First-principles data

PBE+D3(BJ) predicts that zinc-blende gallium phosphide ((001) plane strained biaxially by -2.4%) has a hole eff. mass (directional harmonic avg.) of 0.213 m_0, a ΔE vs. the undeformed cell of 10.41 meV per atom and an avg. in-plane stress (+ = tension) of -3.617 GPa. In the lab, unstrained GaP (cubic, F-43m) shows a hole mass of 0.6 m_e.
GGA-PBEsol gives fluorite-type LuH2 in Fm-3m a V/N of 10 Å³ per atom. Experiment gives it a volume of 10.62 Å³/atom (diffraction).
GGA-PBE gives tetragonal TaNi3 a V/N of 12 Å³ per atom. Experimentally, it has a volume of 12.26 Å³/atom (diffraction).
GGA-PBEsol predicts that rhombohedral KO3Nb in R3m has a G_Hill of 48.76 GPa, a Hill-averaged Young's modulus of 130.4 GPa, a c11 of 240.3 GPa, a c12 of 95.79 GPa and a c13 of 72.94 GPa.
revPBE predicts that Nb3Sb in No. 223 (P = 6 GPa) (remark: doubtful) has an average DOS within approximately ±0.2 eV of the Fermi level of 0.459 states/eV per atom.
MACE-MPA-0 (machine-learned potential) gives Ru2Ti3 in No. 139 a bulk elastic modulus of 192 GPa.
GGA-PBEsol gives SnCdZnTe3 in No. 156 a volumetric mass density of 5.385 g/cm³, a mean nearest-neighbour distance of 2.776 angstrom, a length of lattice vector a of 4.442 angstrom, a lattice constant c of 12.26 angstrom and a mean distance between the tin site and the 4 closest atoms of 3.099 angstrom.
r²SCAN gives potassium iron(II) fluoride in No. 140 a V/N of 14 Å³ per atom. In the lab, KFeF3 (Pm-3m) shows a volume of 13.98 Å³/atom (diffraction).
SevenNet-l3i5+D3(BJ) (machine-learned potential) predicts that zinc-blende ZnTe has a V/N of 28 Å³ per atom. In experiments on ZnTe (F-43m), the volume is 28.22 Å³/atom (diffraction).
r²SCAN predicts that ScHfReIr7 in Amm2 has a formation energy per atom of -0.6 eV/atom.
r²SCAN gives Ti2NbSi in No. 82 a spin polarization P of the electric current (P < 0 for minority spin) of 0.0 %, a minimum plasma frequency over all directions of 1.13 eV, a largest plasma energy ħω_p along any direction of 1.36 eV, an electron mean free path–resistivity product λρ_0 of 50.2 10⁻¹⁶ Ω m², a ρ × λ (best axis) of 38.6 10⁻¹⁶ Ω m² and a highest ρλ among the transport axes of 59.0 10⁻¹⁶ Ω m².
HSE gives ZnMn2O3 in P-3m1 a formation energy per atom of -1.7 eV/atom.